Simulation summary

Ag2Cu7O8 (Cmm2) by r2SCAN meta-GGA → mean atomic volume 11 Å3/atom
hexagonal La2O3 (P-3m1) by DFT-LDA → mean atomic volume 16 Å3/atom; vs measured: La2O3 (Ia-3): volume 18.62 Å³/atom (diffraction)
FeCrO₃ (No. 148) by r2SCAN+rVV10 → mean atomic volume 10 Å3/atom
Ra₃SrTe₄ (No. 221) by r2SCAN+rVV10 → mean atomic volume 45 Å3/atom
ordered HgTe₀.₂₅Se₀.₇₅ (No. 215) by GGA-PBEsol → mean atomic volume 30 Å3/atom
CuS (P-3m1) by r2SCAN+rVV10 → mean atomic volume 17 Å3/atom; vs measured: CuS (P63/mmc): volume 17.01 Å³/atom (diffraction)
rubidium cobalt trichloride (No. 221) by r2SCAN+U+rVV10 → mean atomic volume 23 Å3/atom
NaLi7Se4 (P-43m) by GGA-PBEsol → mean atomic volume 19 Å3/atom